Laboratory data

CaZnAsHO5 (P212121, 36 atoms per cell, diffraction) | experimental | cell volume 403 Å³
Mn6P4H2O17 (Cc, Z = 4, diffraction) | experimental | cell volume 1330 Å³
Na2Se (fluorite, Fm-3m, 12 atoms per cell, X-ray diffraction) | experimental | cell volume 316 Å³
RbI (rock-salt, Fm-3m, Z = 4) | experimental | cell volume 394 Å³